| formula | space group | case | method | remark | result | experimental value |
|---|---|---|---|---|---|---|
| fcc calcium | - | - | PBEsol | - | intrinsic resistivity at 300 K 10 μΩ·cm | resistivity 3.36 μΩ cm (polycrystal, 293 K, handbook value) |
| Ba2Ca2Fe4O9 | I4/mmm | transition: Néel | PBE force theorem, Monte Carlo | - | T_N (magnetic force theorem) 961 K | - |
| LuTlS2 | R-3m | - | r²SCAN+rVV10 | - | crystallographic density D_x 7.49 g/cm3; energy of cohesion 4.96 eV/atom | - |
| AlPtLi2 | F-43m | - | isotropic Eliashberg theory in PBEsol | - | superconducting transition temperature from isotropic Eliashberg theory 0.0 K | - |
| erbium chloride (ErCl3) | Pnma | - | HSE06 | 4f levels left out | calculated minimum direct band gap 5.54 eV | - |
| Co2NiO6 | P-31m | double counting: following, kelvin: 600 | PBEsol+DMFT at 600 K, paramagnetic | - | calculated paramagnetic-phase band gap from dynamical mean-field theory 0.0 eV; effective mass enhancement from dynamical mean-field theory 2.5; linear specific-heat coefficient γ (DMFT, per f.u.) 34.8 mJ/(mol K²); maximum persistent local magnetic moment along one axis in the paramagnetic state (DMFT) 0.8 μ_B; max. local √⟨m_z²⟩ (DMFT) 1.57 μ_B | - |
| Nb2O5 | C2 | - | r²SCAN, averaged at 300 K | - | average hole effective mass 1.17 m_0 | - |
| BiSnSbTe4 | - | sheet, 2L, θ = 180°, Te aligned over a deeper Te atom | rev-vdW-DF2 | doubtful | bilayer E_bind per unit area 0.324 J/m2 | - |
| AuBa2Li6 | P4mm | compare: mixture | RPBE | - | GGA-RPBE atomic volume 30.79 Å^3/atom; energy of formation E_f at the RPBE level -0.152 eV/atom | - |
| CuNi2C3N3 | Cmc21 | - | PBEsol | - | crystallographic density D_x 4.47 g/cm3; density of states at the Fermi energy 0.24 per eV per atom | - |
| CuLaSi | P63/mmc | - | r²SCAN+rVV10 | - | V_zz(Cu) 9.51 10²¹ V/m²; asymmetry parameter of the electric field gradient at the copper site 0.00; nuclear quadrupole resonance (NQR) frequency of copper-63 25.29 MHz; C_Q(⁶³Cu) 50.58 MHz | - |
| MoSi2-type Au2Al | I4/mmm | (001) surface, 4.4 Å film | PBEsol | - | mean nearest-neighbour distance 2.735 angstrom; slab thickness d between the centres of the outermost atoms 2.798 angstrom; minimum interatomic distance 2.735 angstrom | - |